r²SCAN+rVV10 run on YF₃(010) [Pnma] on a RuO₂(100) [P4₂/mnm] substrate (remark: an idealized interface; this method failed its lab check) finished: relaxed-ion interfacial 1/C = 1.0 m²/F, excess equivalent oxide thickness Δt_eq with ions relaxed in the field = 0.4 Å
r2SCAN run on trigonal CaNbSbO₆ (space group P3̄1c), for T = 600 K finished: median free path ℓ of the phonons that carry heat = 13 nm, median heat-carrier speed = 3.0 km s⁻¹, κ-weighted median phonon relaxation time = 4.0 ps
HSE06 run on RbBaUS4 (space group I4mm) finished: calculated minimum direct energy gap = 2.14 eV
r²SCAN+rVV10 run on orthorhombic MgCd₂Se₂S (space group Cmc2₁), neutral Va_Mg defect, Mg-rich conditions finished: change in total magnetic moment = 0.0 μ_B
r2SCAN run on ZnMnGa4S8 (space group P-4) finished: average Bader charge of Zn = 0.97 e, average Bader charge of Mn = 1.23 e, average Bader charge of Ga = 1.32 e, average Bader charge of S = -0.94 e
revTPSS run on WC-type MoN (space group P-6m2) finished: volume = 10 Å^3/atom; vs measured: MoN (P63mc): volume 10.01 Å³/atom (diffraction)
r²SCAN+rVV10 run on C4H4CdN10 (space group Pbcn) finished: average atomic basin volume of cadmium from Bader analysis = 15.9 Å3, average atomic basin volume of carbon from Bader analysis = 5.0 Å3, average atomic basin volume of nitrogen from Bader analysis = 13.9 Å3, average atomic basin volume of hydrogen from Bader analysis = 3.2 Å3
r2SCAN run on hexagonal Ti₂Co₃Si (space group P6₃/mmc) finished: magnetic moment = 0.0 Bohr magnetons per atom
r²SCAN with HSE06 band edges run on monoclinic YSeF (space group P2₁/m), N_Se defect, 2e position (0.59, 0.25, 0.77), grown under conditions most conducive to this defect finished: formation energy E_f of the defect with charge +1 for a Fermi level at the top of the valence band = 2.06 eV, formation energy E_f of the defect with charge 0 for a Fermi level at the top of the valence band = 2.10 eV, formation energy E_f of the defect with charge -1 for a Fermi level at the top of the valence band = 2.99 eV
r2SCAN run on hexagonal CaRh₂Ga (space group P6₃/mmc) finished: unscreened Drude plasma frequency ħω_p = 3.31 eV, smallest principal value of unscreened ħω_p = 2.74 eV, lowest plasmon energy = 10.12 eV, plasmonic figure of merit −ε′/ε″ at 633 nm = 0.54, solar-weighted absorptance of an optically thick sample = 35 %, visible transmittance T_vis at a film thickness of 10 nm = 26 %
r2SCAN run on tetragonal ScHf₄N₄ (space group I4/m) finished: bulk modulus B_0 = 222 GPa
PET-OMat-S (machine-learned potential) run on Ba2AuIn3 (space group Cm), at 4 GPa finished: lowest zone-center optical phonon frequency (negative if imaginary) = 49.68 cm-1
r²SCAN+U shifted to the HSE06 gap run on Na2Ni2MnO6 (space group C2/m) finished: calculated optical absorption onset relative to E_g = 0.13 eV, absorption threshold for vertical transitions at α = 10 μm⁻¹ = 3.60 eV, direct absorption coefficient at 589 nm = 0.00 per μm, ideal solar cell efficiency η (thickness L = 0.5 μm, direct absorption) = 11.2 %
r2SCAN run on orthorhombic Ba₂In₂O₅ (space group Pmm2) finished: electric field gradient V_zz at Ba = -8.31 ×10²¹ V/m², quadrupole asymmetry parameter for barium = 0.30, magnitude of e²qQ/h at the Ba site = 47.4 MHz, highest zero-field quadrupole resonance frequency of the Ba nuclei = 24.1 MHz
linear response in r²SCAN run on TiZn2Ge (space group P4/mmm) finished: λ_e-ph = 0.21
PBEsol run on tetragonal MnAlPb (space group P4/nmm) finished: calculated density = 8.823 g/cc, mean NN distance = 2.655 Å, cell length a = 4.131 Å, c = 6.376 Å, average Pb-site bond length (9 nearest neighbors) = 2.920 Å